r²SCAN+rVV10 run on Zr2Br3Cl3 (space group P-62m) finished: Bader volume averaged over Zr sites = 13.4 Å3, Bader volume averaged over Br sites = 35.8 Å3, Bader volume averaged over Cl sites = 31.7 Å3
r²SCAN run on PdAl2 (space group Fm-3m), under +4.5% shear between [110] and [001] finished: minimum optical phonon frequency ω_min at the Γ point (imaginary modes negative) = 233.8 cm-1
r²SCAN run on La5Ni6Al11 (space group Cmmm) finished: reflectance at 450 nm = 56 %, reflectance at 550 nm = 57 %, reflectance at 633 nm = 58 %, reflectance at 650 nm = 59 %
r²SCAN run on TiTaN (space group P3m1) finished: electron-phonon resistivity at 300 K = 20.0 μΩ·cm
r²SCAN+rVV10 run on Sn(100)/PbF2(110) interface (remark: this method failed a lab check: a work of adhesion's change between two substrates) finished: work of separation = 0.330 J m-2, min(W_sep, 2γ_metal) = 0.333 J m-2, Young's contact angle = 116 deg
r²SCAN run on ZrTi2 (space group Cmcm) finished: absorptive part of the interband relative permittivity at 3 eV = 16, absorptive part of the interband relative permittivity at 5 eV = 6.9
a Pourbaix diagram (r²SCAN+rVV10, with tabulated energies of ions and oxides) run on GdIn11Ge6Te35Se (space group P1), pH: 7 finished: aqueous decomposition free energy ΔG_pbx at 1.23 V and pH 7 = 3.94 eV per atom, fraction of non-O, non-H atoms dissolved or released as gas at pH 7 and 1.23 V = 67 %, V(O-containing solid products)/V(parent) at pH 7, E = 1.23 V = 0.3
r²SCAN run on Ca2Pd4InSi3 (space group P-4m2) finished: reflectance at 450 nm = 58 %, reflectance at 550 nm = 68 %, reflectance at 633 nm = 66 %, reflectance at 650 nm = 66 %
r²SCAN run on MnPtNi2 (space group P4/mmm) finished: calculated energy band gap = 0.00 eV
EV93 run on CFN (space group Imm2) finished: effective mass of electrons = 0.81 m₀
CHGNet 0.3.0 (machine-learned potential) run on CdCoOS (space group P4/nmm) finished: Hill-averaged shear modulus G_H = 13.91 GPa, Hill-averaged Young's modulus = 37.69 GPa, elastic constant C11 = 78.51 GPa, elastic constant C12 = 63.50 GPa, elastic constant C13 = 21.80 GPa, elastic constant C33 = 50.11 GPa
r²SCAN run on ScNbO4 (space group Cmmm) finished: shear modulus G = 98 GPa, Young's modulus = 253 GPa